First-principles data

compound & symmetry & functional & remark & ΔHf [eV per atom] & measured \\
\hline
Au3BaGe & P4/nmm, #129 & LDA & doubtful: it includes the strain energy of another functional's geometry & -0.50 & - \\
Pt2YZn & Pnma, #62 & r²SCAN & - & -0.99 & - \\
IrO4V & I41md, #109 & r²SCAN & - & -1.77 & - \\
F8LaSb & P21/m, #11 & r²SCAN & - & -3.26 & - \\
Rh3Ti5 & Im-3m, #229 & HSE & doubtful: it includes the strain energy of another functional's geometry & -0.71 & - \\
ZnZr3 & Pm-3m, #221 & LDA & - & -0.17 & - \\
Au4Cu2La & I4/mmm, #139 & r²SCAN & - & -0.41 & - \\
CuTe (cupric telluride) & P4/nmm, #129 & r2SCAN+rVV10 & - & -0.07 & CuTe (Pmmn): formation enthalpy -23.19 kJ/mol (powder, 298 K, high-speed emf) \\
TlH2PO4 & P-1 & r²SCAN & - & -1.67 & - \\
TaNi4Al5 & P4/mmm & r²SCAN & - & -0.62 & - \\
IrNaS2 & R3m, #160 & LDA & - & -0.81 & - \\
VCu7 & Fm-3m & HSE & - & 0.06 & - \\
TiCo2Al3 & P4/mmm & OFR2 & - & -0.54 & - \\
vacancy-ordered double perovskite Rb2TeCl6 & Fm-3m & r2SCAN+rVV10 & - & -1.56 & formation enthalpy -1237 kJ/mol (single crystal, 298 K) \\
Au3Sn2Yb2 & R-3m, #166 & r²SCAN & - & -0.74 & - \\
IrMgRuTi & F-43m, #216 & r²SCAN & - & -0.62 & - \\